Computed values

Al5Sb3Te3 [Pm] | DFT-r2SCAN | length of lattice vector a 4.298 angstrom | b-axis length 12.91 angstrom | c-axis lattice parameter 6.165 angstrom
tetragonal Na4SrTe2F2 [P4/mmm, #123], at 2 GPa | r2SCAN+D3(BJ) | length of lattice vector a 4.488 angstrom | c-axis lattice parameter 11.46 angstrom | D_calc 3.401 g/cm³ | average nearest-neighbor distance 2.558 angstrom | shortest Sr–neighbor distance in the first coordination shell 3.173 angstrom | d_max from Sr to its first coordination shell 3.173 angstrom
monoclinic MgZn6O7 [Cm, #8], Ag_Zn defect (site 3 of 6), substituted fraction x = 1/18 | DFT-r2SCAN | length of lattice vector a 14.00 angstrom | b-axis length 3.242 angstrom | c-axis lattice parameter 7.925 angstrom | mean dopant–neighbour distance over the 4 closest atoms 2.211 angstrom | volume change per atom 1.327 %
tetragonal CaTiO3 [I4/mcm] | DFT-HSE06 | length of lattice vector a 5.362 angstrom | c-axis lattice parameter 7.754 angstrom | D_calc 4.051 g/cm³ | average nearest-neighbor distance 2.039 angstrom | shortest Ca–neighbor distance in the first coordination shell 2.435 angstrom | d_max from Ca to its first coordination shell 2.681 angstrom; vs experiment: a = 5.498, c = 7.783 Å (tetragonal, high-temperature phase, between 1498 and 1634 K); CaTiO3 (perovskite, Pnma): density = 4 g/cm³ (specific gravity)
skutterudite RhAs3 | DFT (LDA) | length of lattice vector a 8.400 angstrom; vs experiment: a = 8.443 Å
ScGe [Cmcm] | DFT-r2SCAN | length of lattice vector a 4.009 angstrom | b-axis length 10.09 angstrom | c-axis lattice parameter 3.770 angstrom | D_calc 5.124 g/cm³ | average nearest-neighbor distance 2.687 angstrom; vs experiment: a = 4.007, b = 10.06, c = 3.762 Å (powder, diffraction, on the paper's own axes)
orthorhombic CaLa2CoBi [Imma, #74], -1% biaxial strain parallel to (001) | DFT-r2SCAN | length of lattice vector a 7.454 angstrom | b-axis length 10.15 angstrom | c-axis lattice parameter 7.661 angstrom | D_calc 6.710 g/cm³ | average nearest-neighbor distance 2.814 angstrom | shortest Bi–neighbor distance in the first coordination shell 3.686 angstrom
orthorhombic WMo2 [Cmcm, #63] | DFT-r2SCAN | length of lattice vector a 4.467 angstrom | b-axis length 13.39 angstrom | c-axis lattice parameter 3.154 angstrom | D_calc 13.22 g/cm³ | average nearest-neighbor distance 2.732 angstrom
monoclinic Mg2V2O7 [C2/m, #12], -1.5% biaxial strain parallel to (100) | DFT-r2SCAN | length of lattice vector a 6.489 angstrom | b-axis length 8.481 angstrom | c-axis lattice parameter 4.866 angstrom | D_calc 3.331 g/cm³ | average nearest-neighbor distance 1.767 angstrom | shortest Mg–neighbor distance in the first coordination shell 2.050 angstrom; vs experiment: unstrained Mg2V2O7 (triclinic, P-1): density = 3.1 g/cm³ (observed density)
trigonal Cd4Zn2Se5Te [P3m1, #156], Sb_Se defect (site 2 of 5), substituted fraction x = 1/15 | DFT-r2SCAN | length of lattice vector a 4.255 angstrom | c-axis lattice parameter 21.43 angstrom | mean dopant–neighbour distance over the 4 closest atoms 2.726 angstrom | volume change per atom 0.797 %
hexagonal WNi7 [P-6m2, #187], uniaxial [1-100] strain of -3% | DFT-r2SCAN | length of lattice vector a 4.919 angstrom | c-axis lattice parameter 4.086 angstrom | D_calc 11.28 g/cm³ | average nearest-neighbor distance 2.436 angstrom | shortest Ni–neighbor distance in the first coordination shell 2.417 angstrom | d_max from Ni to its first coordination shell 2.599 angstrom
orthorhombic PbSiGe2 [Pmm2, #25], -1.5% biaxial strain parallel to (001) | DFT-r2SCAN | length of lattice vector a 4.108 angstrom | b-axis length 4.111 angstrom | c-axis lattice parameter 12.17 angstrom | D_calc 6.147 g/cm³ | average nearest-neighbor distance 2.499 angstrom | shortest Si–neighbor distance in the first coordination shell 2.435 angstrom
MnP-type PtSi, Pb_Si defect, Pb doping level: 12.5% | DFT-PBEsol | length of lattice vector a 5.762 angstrom | b-axis length 3.613 angstrom | c-axis lattice parameter 6.046 angstrom | mean dopant–neighbour distance over the 8 closest atoms 2.811 angstrom | volume change per atom 5.660 %
A15 Zr3Au [Pm-3n, #223] | DFT-PBEsol | length of lattice vector a 5.447 angstrom | D_calc 9.669 g/cm³ | average nearest-neighbor distance 2.804 angstrom; vs experiment: a = 5.482 Å (A15)
rhombohedral TiAg [R-3m, #166] | DFT-r2SCAN | length of lattice vector a 2.840 angstrom | c-axis lattice parameter 14.61 angstrom | D_calc 7.603 g/cm³ | average nearest-neighbor distance 2.840 angstrom
orthorhombic NbCoB2 [Pnma, #62], Rh_Co defect, substituted fraction x = 1/8 | DFT-r2SCAN | length of lattice vector a 5.967 angstrom | b-axis length 3.157 angstrom | c-axis lattice parameter 8.191 angstrom | mean dopant–neighbour distance over the 5 closest atoms 2.132 angstrom | volume change per atom 1.725 %